{"formula": "SrEuAg2Te2F2", "sg": "P4mm", "xc": "r²SCAN", "electric field gradient (EFG) V_zz at europium nuclei [×10²¹ V/m²]": 8.22, "asymmetry parameter η of the Eu EFG tensor": 0.00, "absolute value of the nuclear quadrupole coupling constant of europium [MHz]": 179, "Eu NQR frequency ν_NQR (highest line) [MHz]": 53.8, "electric field gradient (EFG) V_zz at fluorine nuclei [×10²¹ V/m²]": 0.73, "asymmetry parameter η of the F EFG tensor": 0.82}
{"formula": "Zn3BeSe4 (zinc beryllium selenide)", "sg": "P-43m, No. 215", "case": "mobile holes (h⁺)", "xc": "r²SCAN+SOC", "Seebeck coefficient (1e+18 cm⁻³ doping, 900 K) [uV/K]": 692, "Seebeck coefficient (1e+19 cm⁻³ doping, 900 K) [uV/K]": 494, "Seebeck coefficient (1e+20 cm⁻³ doping, 900 K) [uV/K]": 301, "Seebeck coefficient (1e+21 cm⁻³ doping, 900 K) [uV/K]": 140}
{"formula": "AgMg2GaTe4 (silver magnesium gallium telluride)", "sg": "I-42m, No. 121", "xc": "r²SCAN", "hole effective mass (harmonic mean over directions) [m_e]": 0.394}
{"formula": "Sr2CuRuO6 (strontium copper ruthenium oxide)", "sg": "I4/m, No. 87", "xc": "r²SCAN+U", "Ru–O nearest-neighbor distance [Å]": 1.91, "Cu–O nearest-neighbor distance [Å]": 1.96, "Sr–O nearest-neighbor distance [Å]": 2.59}
{"formula": "FrZnH3", "sg": "P21/c", "xc": "r²SCAN", "hole effective mass along the c axis [m_e]": 0.82, "m*_h,b [m_e]": 1.5, "m_h* (⊥ bc plane) [m_e]": 32}
{"formula": "CH4EuNaO7P2", "sg": "P2_1/c, No. 14", "xc": "r²SCAN+rVV10", "H–O nearest-neighbor distance [Å]": 0.97, "H–C nearest-neighbor distance [Å]": 1.09, "P–O nearest-neighbor distance [Å]": 1.51, "Eu–O nearest-neighbor distance [Å]": 2.29, "Na–O nearest-neighbor distance [Å]": 2.33}
{"formula": "Pr2O2Te", "sg": "I4/mmm, No. 139", "case": "F_O, under the most favorable growth conditions for the defect", "xc": "r²SCAN with HSE06 band edges", "defect formation energy at mid-gap [eV]": -0.72}
{"formula": "SrTa2O3(PO4)2", "sg": "R-3m, No. 166", "xc": "r²SCAN", "m_h (∥ ab) [m_e]": 2.5, "hole effective mass along the c axis [m_e]": 2.3}
{"formula": "KNaCuBr3 (potassium sodium copper bromide)", "sg": "P2_1/m, No. 11", "xc": "HSE06", "computed smallest valence-to-conduction band separation at the same k-point [eV]": 3.69, "computed band gap including spin-orbit coupling [eV]": 3.67}
{"formula": "P4_2/mnm MoO2(101) on top of C2/c Ta2O5(100)", "xc": "r²SCAN+rVV10", "shortest interfacial contact distance [Å]": 2.07, "interfacial dipole [eV]": -1.87}
{"formula": "HfTiB4 (hafnium titanium boride)", "sg": "P6/mmm, No. 191", "xc": "r²SCAN", "interband contribution to ε_2 at 3 eV": 14, "interband contribution to ε_2 at 5 eV": 8.5}
{"formula": "ZrTe3 (zirconium telluride)", "sg": "P2_1/m, No. 11", "xc": "r²SCAN+rVV10", "mean Bader basin volume V_Bader of Zr [Å³]": 14.9, "mean Bader basin volume V_Bader of Te [Å³]": 34.4}
{"formula": "AgCo2Se4", "sg": "Fd-3m", "xc": "r²SCAN", "magnetization M [Bohr magnetons per atom]": 0.00}
{"formula": "MgCu5", "sg": "P-62m", "xc": "r²SCAN", "c-axis resistivity scaling figure of merit (ρ_0λ) [10⁻¹⁶ Ω m²]": 6.671}
{"formula": "LaWB4 (lanthanum tungsten boride)", "sg": "Pbam, No. 55", "xc": "r²SCAN", "formation energy relative to the convex hull [meV atom⁻¹]": 34, "cohesive energy E_c [eV atom⁻¹]": 6.60, "crystallographic density D_x [g cm⁻³]": 8.74, "SOC-corrected formation energy [eV atom⁻¹]": -0.479}
{"formula": "R-Nb2O5", "case": "uniaxial strain ∥ [001]: -3%", "xc": "rVV10", "energy difference ΔE with respect to the unstrained lattice [meV atom⁻¹]": 10.35, "uniaxial tensile stress (negative in compression) [GPa]": -8.167}
{"formula": "Cd4Te3S", "sg": "Pmn21", "case": "interstitial H, in the growth that favours it most", "xc": "r²SCAN+rVV10 with HSE06 band edges", "defect formation energy at mid-gap [eV]": 1.56}
{"formula": "Mn-Ni compound MnNi7", "sg": "Fm-3m, No. 225", "case": "(100) surface plane", "xc": "r²SCAN", "γ_surf [J/m2]": 2.48}
{"formula": "Y6In2O (yttrium indium oxide)", "sg": "Fm-3m, No. 225", "xc": "r²SCAN", "electron population outside the atomic regions per formula unit": 0.45}
{"formula": "Sr2FeSbO6", "sg": "P-1", "xc": "r²SCAN+U", "magnetization M [Bohr magnetons per atom]": 0.00}
{"formula": "amorphous Si54Y37Ti9 oxynitride with 17% N", "xc": "a learned potential", "dens. [g cm⁻³]": 3.706, "atomic density [atoms/nm³]": 75.915, "mean cationic coordination number": 5.079}
{"formula": "Ca6SnO8 (calcium tin oxide)", "sg": "Fm-3m, No. 225", "xc": "r²SCANh", "ε_inf": 3.22, "min ω_opt(Γ) [cm-1]": 130, "frequency of the highest optical mode at the Γ point (LO–TO splitting included) [cm-1]": 594}
{"formula": "cubic ScF3", "xc": "SCAN", "B_0 [GPa]": 103, "measured": "bulk modulus = 60 GPa (powder, high-pressure diffraction in silicone oil)"}
{"formula": "SrPd2SiP", "sg": "I4mm", "xc": "r²SCAN", "Si–P nearest-neighbor distance [Å]": 2.31, "Pd–Si nearest-neighbor distance [Å]": 2.47, "Sr–P nearest-neighbor distance [Å]": 3.19}